formula, symmetry, case, theory, remark, result, lab value
Sr2Ca3Ni2, C2/m, -, PET-OMat-S (machine-learned potential), -, atomic volume 31 A^3/atom, -
Sc4MgAg, P4/mmm, -, r²SCAN, -, ε2^inter(0.5 eV) 64; ε2^inter(0.75 eV) 37; ε2^inter(1 eV) 29; ε2^inter(1.25 eV) 21; ε2^inter(1.5 eV) 17; ε2^inter(2 eV) 18, -
zinc-blende Si0.5Ge0.5, -, "phosphorus-on-germanium substitution next to a phosphorus-on-germanium substitution, chemically ordered alloy", r²SCAN, P_Ge–P_Ge can rearrange into a lower defect, (2+/+) defect level above the top of the valence band 0.57 eV, -
chi-WCo3(0001) surface, -, "outermost layer WCo3, subsurface WCo3", r²SCAN, -, "shift of the outer W atoms toward the vacuum, relative to the slab midplane -0.14 Å; shift of the outer Co atoms toward the vacuum, relative to the slab midplane -0.01 Å", -
MgInTiCl6, Cc, -, HSE, -, calculated band gap 2.6 eV, -
Hf3Ti on amorphous Al2O3, -, -, r²SCAN, a learned potential made the glass, workfunction of the detached gate metal 3.491 eV; W_sep (unrelaxed) 4.328 J m-2, -
MgFe2O5, Cmcm, evaluated at temperature T = 300 K, r2SCAN+U, -, intragranular κ_lat along the a axis (grain size 100 nm) 4.3 W m-1 K-1; b-axis lattice thermal conductivity of a single 100 nm grain 5.1 W m-1 K-1; lattice thermal conductivity κL of an individual 100 nm crystallite along the c axis 5.7 W m-1 K-1, -
Ac3MoO6Cl3, P63/m, -, r²SCAN, -, O-site Vzz 4.90 ×10²¹ V/m²; EFG asymmetry parameter η at the O site 0.70; abs(CQ) for O 3.03 MHz; max. NQR freq. (O) 0.843 MHz; Cl-site Vzz -2.95 ×10²¹ V/m²; EFG asymmetry parameter η at the Cl site 0.46, -
YSc4S6, Cmcm, -, r²SCAN, -, "Drude plasma frequency 3.22 eV; square root of the mean-square Fermi velocity 4.75 ×10⁵ m/s; product of electrical resistivity ρ and carrier mean free path λ 23.8 ×10⁻¹⁶ Ω m²; ωp,min 1.02 eV; maximum Drude plasma frequency 3.97 eV; resistivity–mean free path product along the best axis 15.9 ×10⁻¹⁶ Ω m²", -
cubic CdTe(110) with a tetragonal ZnF2(110) overlayer, -, -, r2SCAN+rVV10 with HSE06 band edges, -, VBO (film relative to the substrate) -4.09 eV; CBO (film relative to the substrate) 0.775 eV, -
SeF, P1, -, r2SCAN+rVV10, -, C44 6.7 GPa; C55 7.2 GPa; C66 6.8 GPa; C14 -0.9 GPa; C15 0.8 GPa; C16 0.8 GPa, -
ZnGa2TeSe3, P1, evaluated at temperature T = 300 K, r2SCAN+rVV10, -, 3rd-order/2nd-order force ratio in percent for thermal displacements with classical statistics 18; four-phonon scattering as a percentage of all scattering of heat-carrying phonons 8; coherences' conductivity κC as a percentage of total lattice thermal conductivity 1, -
CaMg2S3, P-3m1, -, r²SCAN, -, mean Ca on-site force constant 107 N/m; mean Mg on-site force constant 68 N/m; mean S on-site force constant 104 N/m, -
monoclinic HfO2, P21/c, Ba on Hf's site next to La on Hf's site, HSE, -, metastable (2-/3-) defect level above the top of the valence band 1.66 eV; metastable (2-/3-) defect level below the bottom of the conduction band 4.02 eV, -
Li2VPN4, I-4, -, HSE, -, calculated band gap 2.9 eV, -
ADP, I-42d, -, r2SCAN+rVV10, -, enthalpy of formation -1.3 eV/atom, "formation enthalpy -346.75 kcal/mol, or -1.253 eV/atom (298 K)"
Au3Cu, Cmmm, -, r2SCAN+D3(BJ)-ATM+SOC, -, atomic volume 16 A^3/atom, Au3Cu (Pm-3m): volume 15.76 Å³/atom (diffraction)
Mg4Pt3AuGa2, C2, "+3% biaxial strain in (001), no Poisson relaxation", r²SCAN, -, lowest zone-centre optic mode frequency (negative when imaginary) 53.85 cm⁻¹, -
Na2HgSnSeS3, P1, -, GGA-PBEsol, -, density ρ 4.084 g cm⁻³; mean NN distance 2.525 Å; unit-cell parameter a 6.461 Å; b-axis lattice constant 6.527 Å; cell length c 6.891 Å; Se–neighbour distance averaged over the 4 closest atoms 2.740 Å, -
SrPtSb, I41md, -, r2SCAN+rVV10, -, Sr-site Vzz -0.70 ×10²¹ V/m²; EFG asymmetry parameter η at the Sr site 0.99; abs(CQ) for Sr 5.17 MHz; max. NQR freq. (Sr) 0.789 MHz; Sb-site Vzz -3.77 ×10²¹ V/m²; EFG asymmetry parameter η at the Sb site 0.55, -
Zr2Nb2C3, C2/m, Nb 3d5/2 core-level photoemission, HSE, -, BE relative to EF 202.25 eV, -
Ru3Zn, Pmmm, -, vdW-DF-cx, -, atomic volume 13 A^3/atom, -
Na2YNpSe4, P2/m, -, r2SCAN+rVV10, -, enthalpy of formation -1.9 eV/atom, -
BaSrMgSi2O7, P21, "aluminum-on-silicon substitution, 2a (0.46, 0.2, 0.88)", DD-RSH-CAM, -, (0/-) defect level above the top of the valence band 3.07 eV; (0/-) defect level below the bottom of the conduction band 5.55 eV, -